Calculated properties

Compound, Space group, Case, Method, Remark, V/N [A^3/atom], measured
monoclinic MnH₂F₆, "C2/c, #15", -, r2SCAN+U+rVV10, -, 11, -
Co2Pb3, P-3m1, -, GAM, doubtful: it relaxed to a cell whose proportions differ from the given one's by over 8%, 23, -
tetragonal MgHg₄STe₄, "I-4m2, #119", pressure: 1.5 GPa, r2SCAN, -, 32, -
β-HfB₂O₅, -, -, r2SCAN, -, 8, -
monoclinic Hf₃ZrPd₄Ge₄, "Pm, #6", +0.5% (001) biaxial strain, HSE06, -, 17, -
cubic TiSb, "P2₁3, #198", -, r2SCAN, -, 20, TiSb (P63/mmc): volume 22.91 Å³/atom (diffraction)
tetragonal Cu₁₆Zn₈Ge₇SiS₃₂, "P-42m, #111", -, r2SCANh, -, 18, -
orthorhombic BaV₂O₅(SeO₃), "Pnma, #62", -, vdW-DF-cx, -, 14, "volume 14.02 Å³/atom (296 K, diffraction)"